Calculated properties

trigonal TaVGe in P3m1 by PET-MAD-S 1.6 (machine-learned potential) -> wavenumber of the lowest-lying optical phonon at the Brillouin zone centre (negative if imaginary) 123.2 cm⁻¹
hexagonal ordered Ge$_{1.5}$Si$_{1.5}$N$_4$ in P$\bar{6}$ by rev-vdW-DF2 (remark: doubtful) -> directionally averaged hole effective mass (harmonic mean) 4.746 mₑ
tetragonal Li$_2$PbCl$_4$ in I4/mmm by r²SCAN+rVV10 -> net spin moment 0.0 Bohr magnetons per atom
tetragonal CsPb$_2$Br$_5$ by an optimally tuned hybrid (PBE-based) -> tuned short-range exact-exchange mixing parameter 38.4 %, quadratic spread of the Wannier function used to tune the functional 2.39 Å²
cubic Li$_2$AuTl in F$\bar{4}$3m by r2SCAN meta-GGA -> formation energy from the elements -0.4 eV per atom
KNa2Li2Bi4 in P4/mmm by r²SCAN+rVV10 -> solar absorptance α$_s$ (flat surface) 29 %, plasmonic FOM (−Re ε/Im ε) at 555 nm 6.38, reflectivity R(λ = 555 nm) 71 %, ΔR between polarizations at 555 nm 73 points
Zn2SSe in R3m, (11-20) surface, 3.9 Å film by DFT (PBE) (remark: doubtful: it includes the strain energy of another functional's geometry) -> surface formation energy 0.2 J/m^2
hexagonal Zr$_2$V$_3$Os in P6$_3$/mmc by r2SCAN meta-GGA -> bulk elastic modulus 183 GPa
rhombohedral SrOs$_2$O$_6$ in R32, share: 10 by HSE06 with 10% exact exchange -> band gap calculated using HSE06 with 10% Hartree–Fock exchange 0.60 eV
Cs2NaIrF6 in P-3m1 by HSE06 hybrid DFT -> calculated minimum direct band gap 4.80 eV
zinc-doped GaSb containing 40 mol% AlSb, with a dopant concentration of 10^19.35 cm⁻³, after growth in 10^−4 bar of hydrogen at 695 °C and anion share 0.75 followed by annealing at 350 °C by r²SCAN -> log₁₀ of the hole density in cm⁻³ 19.35, log10 of the solubility limit in cm⁻³ 20.73, dopant supersaturation -0.738 eV
Ba2PdO2Cl2 in I4/mmm by HSE06 hybrid DFT -> calculated E$_{gap}$ 0.6 eV
monoclinic La$_2$ZnGeN$_4$ in P2$_1$/m by r2SCAN meta-GGA -> net spin moment 0.0 Bohr magnetons per atom
orthorhombic W$_2$IrAg in Pmm2 by SevenNet-l3i5 (machine-learned potential) -> formation energy from the elements 0.3 eV per atom
triclinic Rb$_2$I$_6$BrCl in P$\bar{1}$ by r²SCAN+rVV10 -> calculated minimum direct band gap 1.35 eV
TlAuS in Cmcm by HSE06 hybrid DFT -> calculated minimum direct band gap 1.09 eV, bandgap calculated with spin–orbit coupling (SOC) 0.81 eV
3C-SiC:VV⁰ [side: Ge, strain (%): (−0.5, +1.4, −1)] by PBE (216 sites) -> axial zero-field splitting 927.6 MHz, isotropic hyperfine coupling of ¹³C at C1 70.7 MHz, ¹³C dipolar hyperfine coupling b at C1 21.1 MHz
bcc Na, at 6 GPa by DFT (PBEsol) -> lattice constant a 3.680 Å, volumetric mass density 1.532 g/cm3, mean nearest-neighbor separation 3.187 Å, minimum first-shell distance around Na 3.187 Å, maximum first-shell bond length around sodium 3.187 Å, volumetric strain -31.58 % [measured: Na (bcc, Im-3m) at ambient pressure: a = 4.291 Å; Na (β, bcc, Im-3m) at ambient pressure: density 0.97 g/cm³ (293 K)]
orthorhombic ordered Cs$_{0.5}$Rb$_{1.5}$Se in Pmc2$_1$ by r²SCAN+rVV10 -> volumetric mass density 3.89 g/cm3, ΔE vs. competing phases 2 meV per atom, cohesive energy (E$_{coh}$) 2.73 eV per atom
cooperite (PtS) by DFT (PBEsol) -> average volume per atom 18 Å³/atom [measured: volume 18.36 Å³/atom (diffraction)]
Mn2SbAs in P-6m2 by r2SCAN meta-GGA -> net spin moment 1.9 Bohr magnetons per atom
tetragonal BaCaSn$_2$O$_6$ in P4/mmm, on the lattice of SrCaSn2O6 by DFT (PBE) -> calculated smallest direct gap 1.959 eV
ScTc2Al in Fm-3m by r2SCAN meta-GGA -> average volume per atom 16 Å³/atom
BaCa2Cu6Zn9 in P6/mmm by r2SCAN meta-GGA -> volumetric mass density 6.50 g/cm3, cohesive energy (E$_{coh}$) 2.57 eV per atom, DOS(E$_F$) 0.443 per eV per atom